{"compound": "orthorhombic LaTiO3", "space_group": "Pnma", "method": "DFT-r2SCAN", "largest atomic moment [μB]": 0.55, "size of the spin polarisation at Fermi level [%]": 0.00, "experimental value": "ordered moment 0.57 μB (for Ti, at a low temperature, by neutron diffraction, on a powder)"}
{"compound": "beta-MnO2", "space_group": "P4_2/mnm", "method": "DFT-r2SCAN", "largest atomic moment [μB]": 2.39, "magnetisation [T]": 0.00, "lead of parallel spins over the best other order [meV per magnetic atom]": -59, "experimental value": "ordered moment 2.34 μB (for Mn)"}